When Al₂PtSrSi (space group I4mm, #107) is calculated with r²SCAN, the magnetic moment per atom is 0.0 μB per atom. We ran r²SCAN on Sn₂RhZr₆ (space group P-62m, #189) and found that its atomic volume is 22 Å3/atom. When TiCdLi₂O₄ (space group I-42m, #121) is calculated with r²SCAN, the ε(0) is 8. When MgZnSe2 (space group R-3m) (-2.4% uniaxial strain along [0001]) is calculated with r²SCAN+rVV10, the theoretical VBM–CBM gap is 0.8 eV. When Ga4GeSiS4 (space group R3m) is calculated with DD-r²SCANH with spin-orbit coupling, the theoretical VBM–CBM gap is 1.6 eV. We ran r²SCAN+D4 on half-Heusler IrTaGe and found that its calculated density is 13.90 g/cm3 and its decomposition energy ΔEd (compound minus competing phases) is -177 meV atom⁻¹. When YGeSbO6 (space group Cm) is calculated with HSE06, the theoretical smallest direct gap is 4.94 eV, the calculated density is 5.54 g/cm3 and the decomposition energy ΔEd (compound minus competing phases) is 75 meV atom⁻¹. When zinc-blende GaAs (space group F-43m) (at 2 GPa) is calculated with PET-OMAD-S (machine-learned potential) (remark: without LO-TO splitting), the highest optical phonon frequency at Γ is 266 cm⁻¹. Measurements on GaAs (F-43m) at ambient pressure find a highest zone-centre phonon of 269 cm⁻¹ (far-infrared ellipsometry). We ran r²SCAN on filled skutterudite Fe₄LaP₁₂ and found that its magnetic moment per atom is 0.0 μB per atom. We ran the learned potential PET-OMATPES, at its own relaxed structure and not DFT's on CrLaLi₃N₃ (space group R-3, #148) and found that its mean atomic volume of the MLFF-optimized structure is 11.28 Å3/atom, its formation energy ΔEf with structures relaxed and evaluated by a machine-learned interatomic potential is -0.943 eV per atom and its ΔE_MLIP vs. competing phases (all phases MLIP-relaxed) is 12 meV atom⁻¹. We ran r²SCAN on SmLiSiO₄ (space group I-4, #82) and found that its calculated density is 5.16 g/cm3 and its decomposition energy ΔEd (compound minus competing phases) is 62 meV atom⁻¹. When Fe₃BiLi₂O₈ (space group P4₃32, #212) (compare: mixture) is calculated with LDA against the same mixture, the LDA energy relative to the mixture of competing phases is -88 meV atom⁻¹. We ran r²SCAN on Ca₅SrSe (space group R3m, #160) and found that its magnetic moment per atom is 0.0 μB per atom. We ran PBE on tetragonal yttrium dicarbide (space group I4/mmm, #139) (uniaxially strained by -2% along [001]) and found that its lowest optical phonon frequency at Γ (imaginary shown as negative) is 311.6 cm⁻¹. When sphalerite-type cadmium(II) selenide (P = 2 GPa) is calculated with GW (G0W0 from PBE), the theoretical minimum vertical band gap is 1.375 eV. In experiments on CdSe (sphalerite, F-43m) at ambient pressure, the band gap is 1.7 eV (300 K, direct). We ran r²SCAN+rVV10 on VO(OH) (vanadium(III) oxide hydroxide) (space group P2₁/c, #14) and found that its bulk modulus K is 164 GPa. When ThSmN₂ (space group R-3m, #166) is calculated with r²SCAN, the atomic volume is 17 Å3/atom. We ran SevenNet-l3i5 (machine-learned potential) on Co₆WTi (space group P-6m2, #187) and found that its bulk modulus K is 231 GPa. We ran PBEsol on CrB-type NbB (space group Cmcm) (+1% uniaxial strain along [010]) and found that its density of states within about 0.2 eV of the Fermi energy is 0.243 states/eV per atom, its average electron speed at the Fermi level is 5.913 10⁵ m/s, its intraband plasma frequency ωp (isotropic average) is 4.880 eV, its directionally averaged resistivity–mean free path product is 13.75 10⁻¹⁶ Ω m², its strain-induced change in total energy is 1.707 meV atom⁻¹ and its longitudinal stress in uniaxial tension (+) or compression (−) is 4.802 GPa. When HfSnS4 (space group P21/m) is calculated with GW (G0W0 from PBE), the theoretical VBM–CBM gap is 0.6 eV. We ran VASP (PBE, one k-point) on S in a 1.9 µm thick Si layer doped to 2 × 10¹⁴ cm⁻³ and found that its Et − Ev of the first level is 0.350 eV and its depth of the last defect level below the CBM is 0.451 eV. We ran optB88-vdW on a freestanding sheet of Sn₂HfSe₆ (space group C2/m, #12) (2-layer) and found that its cleaving energy is 0.4 J m-2. We ran PBEsol on IrTcHf₂ (space group Fm-3m, #225) and found that its 300 K nanowire resistivity for a square cross section 8 nm on a side is 34.5 μΩ cm. We ran r²SCAN+D4 on As2Xe (space group P63/mmc) and found that its formation energy is 0.1 eV per atom.